1. Cs₂MgPu₂Se₆ (space group C2/m): r²SCAN+rVV10 Mg quadrupolar coupling constant CQ (absolute value) 0.491 MHz, highest NQR transition frequency for Mg 0.133 MHz
2. C₅H₅Cl₂N₃ (space group Iba2): r²SCAN+rVV10 V/N 10.8 Å³ per atom; vs experiment: volume 11.09 Å³/atom (103 K, diffraction)
3. Pb5SSe3Te (space group I4mm): WC ΔEf -0.55 eV atom⁻¹
4. ZnO–HfO₂–ZrO₂–In₂O₃ glass (58.6 mol% ZnO, 25.1 mol% HfO₂, 11.5 mol% ZrO₂, 4.7 mol% In₂O₃): r²SCAN+rVV10 (remark: a learned potential made the glass) dens. 6.72 g/cm³
5. paramontroseite VO2 (space group Pnma), (101) surface, ending in O over VO: r2SCAN sphere-integrated magnetisation of the outermost vanadium atoms 0.78 μ_B
6. Cu₂HgGeSe₃S(11-1) (space group Cm), terminated by half a plane of Hg over S and, on the other side, terminated by half a plane of Hg over Se: r2SCAN average surface energy 0.40 J/m^2, mean tensile surface stress τ (in-plane average) -0.3 N/m
7. NiIr₃Ga₄ (space group I4/mmm): r2SCAN energy width ΔE of the hyperbolic window 0.00 eV, absorptive part ε2 of the interband dielectric function averaged from 800 to 2500 nm 23
8. InP₂S₆ (space group R3): r²SCAN+rVV10 saturation magnetization 0.051 T, spin polarisation P(EF) -58 %
9. ZrTi2Au6 (space group C2/m): r2SCAN principal component of the electric field gradient at the zirconium site -1.63 ×10²¹ V/m², zirconium electric field gradient (EFG) asymmetry parameter 0.95, Zr quadrupolar coupling constant CQ (absolute value) 6.92 MHz, highest NQR transition frequency for Zr 1.85 MHz, titanium electric field gradient (EFG) asymmetry parameter 1
10. LaAg₅Ga₂ (space group Immm): r2SCAN DOS at EF 0.39 per eV per atom
11. perovskite CaCrO₃: r²SCAN+U separation of the two highest valence bands in the VBM spin channel 0.00 eV
12. ThNi2B2C (space group I4/mmm): r2SCAN principal component of the electric field gradient at the thorium site 28.5 ×10²¹ V/m², thorium electric field gradient (EFG) asymmetry parameter 0.00, Th quadrupolar coupling constant CQ (absolute value) 2146 MHz, highest NQR transition frequency for Th 644 MHz, principal component of the electric field gradient at the nickel site 2.85 ×10²¹ V/m², nickel electric field gradient (EFG) asymmetry parameter 0.00
13. ZrS2 (space group P-3m1): AMSET without the carriers' screening of phonons (r²SCAN's bands fitted to HSE06's, with spin-orbit coupling) AMSET thermopower at n = 10¹⁹ cm⁻³ and T = 900 K -542 μV K⁻¹, AMSET-calculated n-type mobility at 900 K along the axis with the second-highest mobility 8 cm2/V·s, electron POP scattering rate at 900 K (undoped crystal) 398.5 per ps
14. Pb₅HgO₆ (space group C2/m): MACE-MPA-0 (machine-learned potential) ΔEf -0.96 eV atom⁻¹
15. C₉H₅ClN₂OS (space group P-1): r²SCAN+rVV10 m*h,a 1.6 m₀
16. RbEuS₂O₈ (space group C2/c), neutral S vacancy, 48-atom supercell, referenced to the pure elements: PBEsol defect formation energy 9.33 eV
17. Sc2AuAl (space group P4/mmm): r2SCAN V/N 19.5 Å³ per atom
18. Ta₃H₂ (space group C2/m): r2SCAN interband ε2 at 0.5 eV 33, interband ε2 at 0.75 eV 29, interband ε2 at 1 eV 27, interband ε2 at 1.25 eV 27, interband ε2 at 1.5 eV 26, interband ε2 at 2 eV 22
19. Y₆InGa₂ (space group Immm): r2SCAN shortest Ga–Ga bond length 2.53 angstrom, Y–Ga nearest-neighbor distance 2.88 angstrom, Y–In nearest-neighbor distance 3.20 angstrom
20. K2MnSnI6 (space group R-3): r²SCAN+U+rVV10 energy above hull (E_hull) 48 meV/atom, mass per unit volume 4.17 g/cm³, formation energy per atom including spin-orbit coupling -1.027 eV atom⁻¹
21. GaAlAsSb (space group Pmm2), -0.8% biaxial strain in the (001) plane: rSCAN strain-induced change in total energy 1.184 meV/atom, mean biaxial stress (tension positive) -0.890 GPa
22. HgScInSnS₆ (space group I4₁md), interstitial Ag: r²SCAN+rVV10 lattice volume expansion due to a single silver interstitial 10.0 Å³, difference in total cell magnetic moment (with minus without one interstitial Ag atom) 0.00 μ_B
23. 4Hc-tantalum diselenide: r²SCAN+rVV10 bulk modulus 46 GPa; vs experiment: TaSe2 (phase not stated): bulk modulus 44 GPa
24. Li₃Ga (space group Fm-3m), biaxial ε∥ = -1.2%, (110) plane: LDA lowest optical phonon frequency at Γ (imaginary shown as negative) 225.1 cm⁻¹